Computed values

Within DFT (LDA), MgCdSe2 (P-4m2, #115) ((001) biaxial strain, ε∥ = -3.6%, ε⊥ = 0) is found to have a calculated lowest direct bandgap of 1.721 eV. BaCdAsH (P4/nmm) was studied in rev-vdW-DF2, where its calculated lowest direct bandgap equals 0.700 eV. Experimentally, unstrained LaSF (P4/nmm) has an optical gap of 2.8 eV (at an unstated temperature). Within hybrid DFT (HSE06), PbFCl-type lanthanum fluoride sulfide ((001)-plane biaxial strain: +0.5%) is found to have a calculated lowest direct bandgap of 2.238 eV. Ba2SrSn2O7 (I4/mmm, #139) (at 5 GPa) was studied in hybrid DFT (HSE06), where its calculated lowest direct bandgap equals 4.561 eV.